Calculated properties

[r2SCAN+rVV10] TcBaO4I (space group C2/m): electron effective mass for density of states calculations = 9.8 m₀, Nc at 300 K = 7.7e+20 cm⁻³, energy of the next conduction band above the lowest one = 0.01 eV, mh = 1.8 m₀, hole DOS mass mdh = 7.6 m₀, effective density of states at the valence band edge at 300 K = 5.3e+20 cm⁻³
[PBEsol ΔSCF, scaled to measurement] strontium oxyorthosilicate (space group P4/ncc): predicted lowest Ce³⁺ 4f → 5d excitation energy = 2.97 eV
[r²SCAN] Ba3Al11 (space group Immm): calculated band gap Eg = 0.00 eV
[GGA-PBEsol] ZnFe2 (space group P-3m1): ρ (I ∥ a) at 300 K = 7.8 micro-ohm cm, ρc(300 K) = 9.7 micro-ohm cm
[r²SCAN] Ti3BeGe4Sb2 (space group P4/nmm): compression modulus = 111 GPa
[r2SCAN+rVV10] Sr3GeO (space group Pnma): bandgap pressure coefficient αP = -48.3 meV/GPa, calculated dE_g/d ln V = 2.46 eV, calculated slope of the minimum direct gap vs. ln(V/V0) = 2.46 eV, bulk modulus under hydrostatic loading = 50.9 GPa
[EAM (force field)] NiPtCo2 (space group P4/mmm): volume = 11.7 A^3/atom
[r²SCAN] CuRuO3F (space group P-1): stiffness matrix element C11 = 253 GPa, stiffness matrix element C12 = 64.2 GPa, stiffness matrix element C13 = 66.2 GPa, stiffness matrix element C22 = 198 GPa, stiffness matrix element C23 = 61.5 GPa, stiffness matrix element C33 = 230 GPa
[r²SCAN] Mn2NpGe2 (space group I4/mmm): ⟨q_Bader⟩(Np) = 1.38 e, ⟨q_Bader⟩(Mn) = 0.42 e, ⟨q_Bader⟩(Ge) = -1.11 e
[optB86b-vdW] Mg3Rh4Al (space group P4/mmm): density of electronic states g(E) within roughly 0.2 eV on either side of the Fermi level = 0.452 states/eV per atom
[r2SCAN with HSE06 band edges] Ag2HgSiS4 (space group I-42m), Al on Si's site, in the growth that favours it most: formation energy at the VBM for charge state +2 = 1.39 eV, formation energy at the VBM for charge state +1 = 1.06 eV, formation energy at the VBM for charge state 0 = 1.09 eV, formation energy at the VBM for charge state -1 = 1.18 eV
[r²SCAN] Ba3PdAl10O20 (space group C2/m): phonon contribution to the Helmholtz free energy (T = 50 K) = 82 meV per atom, phonon contribution to the Helmholtz free energy (T = 100 K) = 80 meV per atom, phonon contribution to the Helmholtz free energy (T = 200 K) = 73 meV per atom, phonon contribution to the Helmholtz free energy (T = 298 K) = 60 meV per atom, phonon contribution to the Helmholtz free energy (T = 600 K) = -15 meV per atom, phonon contribution to the Helmholtz free energy (T = 1000 K) = -166 meV per atom
[r2SCAN with HSE06 band edges] TbSF (space group P4/nmm), vacant Tb site (remark: further charges may be stable; 4f levels left out): ε(1+/1−) − Ev = 0.92 eV, Ec − ε(1+/1−) = 1.25 eV, ε(1−/2−) − Ev = 1.01 eV, Ec − ε(1−/2−) = 1.17 eV, ε(2−/3−) − Ev = 1.16 eV, Ec − ε(2−/3−) = 1.02 eV
[r2SCAN+rVV10] tetragonal FePd(100) on rhombohedral Bi2Se3(0001) (remark: this method failed a lab check: work of separation): W_sep = 1.32 J m-2
[r²SCAN] C14 Laves phase Pb2K: Pb 6s partial density of states at the Fermi level per eV per Pb atom = 0.052, Pb 6p partial density of states at the Fermi level per eV per Pb atom = 0.49
[r2SCAN+rVV10] PdRb2Te2 (space group Immm), (010)-oriented surface: surface formation energy = 0.47 J m-2
[GGA-PBEsol] TaCsTeO6 (space group P312): compression modulus = 52 GPa
[r²SCAN] Mn2Ru4GaGe (space group R-3m): unscreened free-electron (Drude) plasma energy = 3.10 eV, unscreened plasma energy (minimum over polarisation directions) = 2.28 eV, position of the lowest plasmon resonance = 19.95 eV, percentage of solar radiation absorbed by an opaque slab = 44 %, luminous transmittance of a 10 nm thick film = 16 %, bandwidth of hyperbolic dispersion = 0.00 eV
[r²SCAN] BaAgGe2 (space group Cmcm): unscreened free-electron (Drude) plasma energy = 3.21 eV, unscreened plasma energy (minimum over polarisation directions) = 1.04 eV, position of the lowest plasmon resonance = 11.36 eV, percentage of solar radiation absorbed by an opaque slab = 54 %, luminous transmittance of a 10 nm thick film = 34 %, bandwidth of hyperbolic dispersion = 0.62 eV
[r²SCAN] Ba2AgBiO6 (space group Fm-3m): unscreened free-electron (Drude) plasma energy = 3.07 eV, position of the lowest plasmon resonance = 3.54 eV, extent of the optically clear region above the plasmon energy = 0.00 eV, plasmonic figure of merit −ε′/ε″ at 633 nm = 0.09, percentage of solar radiation absorbed by an opaque slab = 54 %, luminous transmittance of a 10 nm thick film = 55 %
[GW (G0W0@HSE06)] YTeBr (space group Pmmn): calculated band gap Eg = 2.61 eV
[r2SCAN+rVV10, from the elastic constants] Tl3BS3 (space group P21/m): longitudinal sound velocity vl (polycrystalline average) = 2.26 km/s, shear-wave speed in the polycrystal = 1.12 km/s, Debye temperature (TD) derived from the elastic tensor = 126 K
[GGA-PBEsol] KUF6 (space group R-3): elastic stiffness constant C44 = 4.20 GPa, ν_VRH = 0.285, longitudinal sound velocity vl (polycrystalline) = 2.005 km/s, aggregate shear-wave velocity VS = 1.100 km/s, Debye temperature from elastic constants = 142.5 K
[r2SCAN+rVV10] CoSi2(111)/monolayer WS2 junction: work of separation without relaxation = 0.361 J m-2, vertical distance between the monolayer and the surface = 3.186 angstrom, contact work function = 5.230 eV, vacuum-level shift ΔE_vac upon sheet adsorption = -0.106 eV
[r2SCAN+rVV10] Bi3In3Sr2 (space group Pmmm), (010)-oriented surface, In3Bi-terminated, with Sr2Bi2 beneath and, on the other side, Sr2Bi2-terminated, with In3Bi beneath: mean E_surf = 0.58 J m-2, mean direction-averaged surface stress (tensile positive) = 1.0 N/m
[r²SCAN] Mn2Pd4GaSn (space group R-3m): unscreened free-electron (Drude) plasma energy = 5.84 eV, unscreened plasma energy (minimum over polarisation directions) = 5.37 eV, position of the lowest plasmon resonance = 13.11 eV, plasmonic figure of merit −ε′/ε″ at 633 nm = 0.59, percentage of solar radiation absorbed by an opaque slab = 36 %, luminous transmittance of a 10 nm thick film = 48 %
[LDA] ZrTaSi (space group P4/nmm), (100) surface, 9.5 Å film: density of electronic states g(E) within roughly 0.2 eV on either side of the Fermi level = 0.874 states/eV per atom
[HSE06+SOC] MgPTe3 (space group C2/m), electrons: thermopower S with 1e+18 carriers/cm³ at 900 K = -654 μV K⁻¹, thermopower S with 1e+19 carriers/cm³ at 900 K = -457 μV K⁻¹, thermopower S with 1e+20 carriers/cm³ at 900 K = -265 μV K⁻¹, thermopower S with 1e+21 carriers/cm³ at 900 K = -103 μV K⁻¹
[r²SCAN] Sn4Pd3Sr2Ge (space group P-4m2): shortest Pd–Sn bond length = 2.63 angstrom, shortest Sn–Ge bond length = 2.76 angstrom, shortest Sr–Sn bond length = 3.50 angstrom
[PET-OMat-S (machine-learned potential)] Y3Ru2Pt (space group P4/mmm): modulus of rigidity (Hill average) = 40.74 GPa, Young's modulus (Voigt–Reuss–Hill average) = 108.9 GPa, elastic stiffness constant C11 = 185.4 GPa, elastic stiffness constant C12 = 68.43 GPa, elastic stiffness constant C13 = 81.02 GPa, elastic stiffness constant C33 = 164.6 GPa
[r²SCAN] RhIr2Pt (space group R3m): mean Rh Bader volume = 13.6 Å³, mean Ir Bader volume = 14.3 Å³, mean Pt Bader volume = 15.2 Å³
[r²SCAN] Hf5CaRa4O15 (space group R-3m), (12-35)-oriented surface: surface formation energy = 1.44 J m-2